Calculated properties

crystal, space group, system, theory, remark, result, experiment
monoclinic CoSi2Y, "P21/m, #11", -, DFT-r2SCAN, -, Y 4d partial density of states at the Fermi level per eV per Y atom 0.47; Co 3d partial density of states at the Fermi level per eV per Co atom 0.49; Si 3p partial density of states at the Fermi level per eV per Si atom 0.18, -
(021) thortveitite-type zinc pyrovanadate surface, -, O termination above O, DFT-r2SCAN, -, occupied surface-state energy referenced to the valence band top 0.11 eV; isotropic part of the surface stress tensor (positive for tension) 0.8 N/m, -
CsNaPuF6, P-31c, -, DFT-r2SCAN, -, calculated direct gap Eg^dir 1.61 eV, -
tetragonal Ge4NbRu5, "P4/mmm, #123", -, DFT-r2SCAN, -, density 10.54 g/cm³; mean nearest-neighbour distance 2.597 angstrom; unit-cell edge length a 3.004 angstrom; c 15.52 angstrom; average of the 8 shortest interatomic distances from the Ge site 2.596 angstrom, -
LiNbO3(11-20) [R3c] with a TaRu(101) [P4/mmm] overlayer, -, -, r2SCAN+rVV10, -, shortest nearest-neighbour distance across the interface 1.89 angstrom, -
rhombohedral bismuth triiodide, -, Te atom occupying an I lattice site (Te(I)), r2SCAN+rVV10 with HSE06 band edges, -, "ZPL (e⁻ capture at q = 0) 1.99 eV; lattice reorganization energy λ (e⁻ capture, initial q = 0) 0.46 eV; average phonon energy for electron capture in charge state 0 13 meV; lower bound on the Huang–Rhys factor S for electron capture in charge state 0 34.3; classical barrier for electron capture by multiphonon emission at a center of charge 0 1.28 eV; free-to-bound emission peak (radiative electron capture, initial q = 0) 1.53 eV", -
tetragonal As2CaNiRu, "I-4m2, #119", -, DFT-r2SCAN, -, dNN(Ni–As) 2.39 angstrom; dNN(Ru–As) 2.39 angstrom; dNN(Ca–As) 3.17 angstrom, -
ZnFe2O4, Imma, -, r2SCAN+U, -, highest magnetic moment on any atom 3.96 μB; saturation magnetisation μ_0M_s 0.00 T; energy gain of the FM state over the most stable alternative spin configuration -200 meV per magnetic atom, "ZnFe2O4 (Fd-3m): ordered moment 3 μB (single crystal, for Fe, 6 K, single-crystal neutron diffraction); ZnFe2O4 (spinel, Fd-3m): saturation magnetisation 0.197 T (film, nanostructure, sputtered, annealed 400 C in air, nanocrystalline, cation-disordered, field in plane)"
rhombohedral Hg2NiO6Te, "R-3, #148", -, DFT-HSE06, -, total magnetic moment per atom 0.0 μ_B/atom, -
monoclinic Ca2GeS4, "P21, #4", -, DFT-r2SCAN, -, hole effective mass along b 0.61 m₀; mh* (18° from a*) 4.4 m₀; effective hole mass along a direction tilted 18° from the c axis 6.4 m₀, -
orthorhombic nickel antimony sulfide, "Pmn21, #31", -, DFT-HSE06, -, calculated single-spin-channel band gap 0.88 eV, -
monoclinic Al13Os4, "C2/m, #12", -, DFT-r2SCAN, -, Os 5d partial density of states at the Fermi level per eV per Os atom 0.39; Al 3p partial density of states at the Fermi level per eV per Al atom 0.18, -
monoclinic C3In3Ta4Y2, "C2/c, #15", -, DFT-r2SCAN, -, volume 17 Å^3/atom, -
trigonal Br6GeKNp, "P-31c, #163", -, r2SCAN+U, -, Bader partial charge averaged over K sites 0.87 e; Bader partial charge averaged over Np sites 1.99 e; Bader partial charge averaged over Ge sites 1.03 e; Bader partial charge averaged over Br sites -0.65 e, -
CsN3(101) [I4/mcm] with a WP2(010) [Cmc21] overlayer, -, -, r2SCAN+rVV10, -, shortest nearest-neighbour distance across the interface 2.23 angstrom; interface dipole (ID) 2.15 eV, -
monoclinic BaF8Np2, "C2/m, #12", -, r2SCAN+U, -, Bader partial charge averaged over Ba sites 1.76 e; Bader partial charge averaged over Np sites 2.37 e; Bader partial charge averaged over F sites -0.81 e, -
ZrCuSiAs-type LaZnAsO, P4/nmm, "Ni on Zn's site, in the growth that favours it most", r2SCAN with HSE06 band edges, -, formation energy in the +2 charge state with the Fermi level at the valence band maximum 1.00 eV; formation energy in the +1 charge state with the Fermi level at the valence band maximum 0.65 eV; formation energy in the 0 charge state with the Fermi level at the valence band maximum 0.63 eV; formation energy in the -1 charge state with the Fermi level at the valence band maximum 1.22 eV; formation energy in the -2 charge state with the Fermi level at the valence band maximum 2.27 eV, -
tetragonal Al7Ca2Pd, "P-4m2, #115", -, DFT-r2SCAN, -, mean Ca Bader volume 14.6 Å^3; mean Pd Bader volume 28.8 Å^3; mean Al Bader volume 20.5 Å^3, -
a-Nd0.6Hf0.4O1.7 deposited on GaN, -, -, r2SCAN with hybrid band edges, a learned potential made the glass; 4f levels left out, VBO (semiconductor relative to the insulator) 0.808 eV, -
rhombohedral Cr3RhS6, "R-3, #148", -, DFT-r2SCAN, -, shear modulus 56.4 GPa; E-modulus 138 GPa; Poisson's ratio 0.22; density 4.38 g/cm³; bulk modulus (K) 82.4 GPa; elastic anisotropy index Aᵁ 0.18, -
monoclinic MoSi8V2W, "P2/m, #10", "Ga atom occupying a Si lattice site (Ga(Si)) (next to 1 Mo, 5 Si, 2 V and 2 W), 1 out of 16", HSE12s+SOC, -, mean density of states in a window of roughly ±0.4 eV centred on EF 0.295 states/eV per atom, -
tetragonal FePd6Sn, "P4/mmm, #123", -, DFT-r2SCAN, -, plasma frequency 3.16 eV; RMS Fermi velocity 3.20 ×10⁵ m/s; bulk resistivity × electron mean free path 18.3 ×10⁻¹⁶ Ω m²; lowest free-carrier plasma energy 2.76 eV; largest principal plasma frequency 3.35 eV; resistivity × MFP along the best axis 16.9 ×10⁻¹⁶ Ω m², -
tetragonal Hf4NbZn3, "P4/mmm, #123", -, DFT-r2SCAN, -, dNN(Hf–Zn) 2.86 angstrom; dNN(Hf–Nb) 2.92 angstrom, -
rhombohedral Mg4Se5Zn, "R3m, #160", "Se-site vacancy (V(Se)), Wyckoff site 3a, (x, y, z) = (0, 0, 0.75), atomic chemical potentials minimizing the defect formation energy", r2SCAN+rVV10 with HSE06 band edges, -, defect formation energy E^f for a mid-gap Fermi level 2.42 eV, -